Computed values

## Ba5PtSe4 in I4/mmm
r2SCAN + spin-orbit coupling results
remark: The undoped crystal's own electrons and holes change the coefficient by 10 μV/K or more up to 10¹⁸ per cm³ at 900 K, and the second set's often at heavier doping and lower temperature too. Those values hang on the gap, and on giving electrons and holes the same relaxation time. r2SCAN usually makes a gap too narrow
intrinsic S at T = 900 K (DOS scattering model): -815 μV/K

## Ba<sub>2</sub>MgAg<sub>3</sub>Sb<sub>4</sub> in #115, Mössbauer hyperfine parameters of 121Sb
r2SCAN+rVV10 results
average isomer shift relative to InSb: -0.02 mm/s

## CoPt<sub>5</sub> in #65
BEEF-vdW results
remark: doubtful: it includes the strain energy of another functional's geometry
ΔH<sub>f</sub>: 0.0 eV atom⁻¹

## ordered BaTe<sub>0.25</sub>Se<sub>0.5</sub>S<sub>0.25</sub> in #74
r2SCAN+rVV10 results
C44: 15.3 GPa
C55: 15.3 GPa
C66: 39.7 GPa

## ReTe<sub>2</sub>Cl<sub>12</sub> in #2
r2SCAN+rVV10 results
ΔH<sub>f</sub>: -0.8 eV atom⁻¹

## CoFeAlO<sub>4</sub> in #76
r2SCAN+U results
calculated energy gap: 1.9 eV

## Hf<sub>3</sub>Mn<sub>2</sub>Au in #123
r2SCAN results
minimum hafnium–manganese bond distance d<sub>min</sub>: 2.83 Å
minimum hafnium–gold bond distance d<sub>min</sub>: 2.95 Å

## SrCu<sub>15</sub>ZnGa<sub>15</sub>Te<sub>32</sub> in #1
HSEsol results
calculated energy gap: 1.4 eV

## Hf<sub>2</sub>IrPd in #63
r2SCAN results
wavelength at the reflectance minimum: 410 nm
reflectivity at the bottom of the spectral dip: 39 %

## sodium metathioborate in #167, beryllium at the boron position, defect formation energy minimized over growth conditions
r2SCAN with HSE06 band edges results
charge-state +1 formation energy (E<sub>F</sub> at the VB maximum): 0.63 eV
charge-state 0 formation energy (E<sub>F</sub> at the VB maximum): 1.16 eV
charge-state -1 formation energy (E<sub>F</sub> at the VB maximum): 2.06 eV

## SrAg<sub>2</sub>InSn in #44
r2SCAN results
minimum silver–tin bond distance d<sub>min</sub>: 2.71 Å
minimum silver–indium bond distance d<sub>min</sub>: 2.77 Å
minimum strontium–tin bond distance d<sub>min</sub>: 3.53 Å

## Sc<sub>4</sub>MgSb<sub>5</sub> in #71
r2SCAN+rVV10 results
calculated energy gap: 0.0 eV

## calcium ferrite in #63, 600 K
r2SCAN+U results
κ<sub>L</sub> ∥ a (within one 100 nm grain): 3.2 W/m·K
lattice thermal conductivity κ<sub>L</sub> of an individual 100 nm crystallite along the b axis: 2.7 W/m·K
c-axis lattice thermal conductivity of a single 100 nm grain: 2.7 W/m·K

## YAuZn<sub>2</sub> in #63
r2SCAN results
C44: 34.4 GPa
C55: 52.7 GPa
C66: 19.5 GPa

## Ga<sub>3</sub>O<sub>3</sub>(AsO<sub>4</sub>) in #160
r2SCAN results
one-dimensional r.m.s. amplitude of vibration of gallium atoms at 0 K: 0.037 Å
one-dimensional r.m.s. amplitude of vibration of arsenic atoms at 0 K: 0.034 Å
one-dimensional r.m.s. amplitude of vibration of oxygen atoms at 0 K: 0.059 Å

## gallium(III) selenide in #109
r2SCAN and r2SCAN+rVV10 results
refractive index for light polarized perpendicular to the c axis: 2.389
refractive index n<sub>c</sub> (E ∥ c): 2.314
experiment: Ga2Se3 (F-43m): refractive index 2.7 (Wemple-DiDomenico fit to the index from reflectance below the gap)

## berthierite (FeSb2S4) in Pnma
RPBE results
spin contribution to the Fe magnetic moment: 3.16 μ_B

## CdI2-type vanadium ditelluride, (0001) in-plane biaxial strain of +3%
LDA results
remark: doubtful
magnetocrystalline anisotropy energy (MAE, easy axis positive): -0.097 meV per atom
magneto-crystalline anisotropy energy (MAE) per volume (positive values favour an easy axis): -0.665 MJ/m³
local orbital moment on the most magnetic species: 0.003 μ_B
strain energy: 14.57 meV per atom
average in-plane stress (tensile positive): 3.415 GPa

## Mg<sub>2</sub>Ga in #194, (0001) slab, 14.4-Å-thick slab
PBEsol results
electron work function: 3.8 eV

## Cu<sub>2</sub>PdO<sub>4</sub> in #2
r2SCAN results
calculated energy gap: 0.1 eV

## ZrSeS in #11
r2SCAN+rVV10 results
average net Bader charge per Zr atom: 2.11 e
average net Bader charge per Se atom: -1.01 e
average net Bader charge per S atom: -1.10 e

## EuBr<sub>3</sub>·6H<sub>2</sub>O in #13
r2SCAN+rVV10 results
average Bader volume per Eu atom: 15.4 Å^3
average Bader volume per O atom: 17.6 Å^3
average Bader volume per H atom: 2.2 Å^3
average Bader volume per Br atom: 40.1 Å^3

## Y4AuC2Sb in P-6m2, 121Sb Mössbauer spectrum
r2SCAN results
isomer shift at Sb nuclei (InSb standard): -0.34 mm/s
nuclear quadrupole coupling constant of antimony: 13.99 mm/s
EFG V<sub>zz</sub> (Sb): -31.9 ×10²¹ V/m²
η<sub>Q</sub>(Sb): 0.00

## Y<sub>6</sub>MoO<sub>12</sub> in #148
r2SCAN results
K/μ: 2.17
speed of sound (longitudinal): 6.85 km s⁻¹
speed of sound (transverse waves): 3.66 km s⁻¹
average acoustic velocity: 4.09 km s⁻¹
Θ<sub>D</sub>: 511 K
minimal lattice thermal conductivity (k<sub>min</sub>): 1.4 W/m·K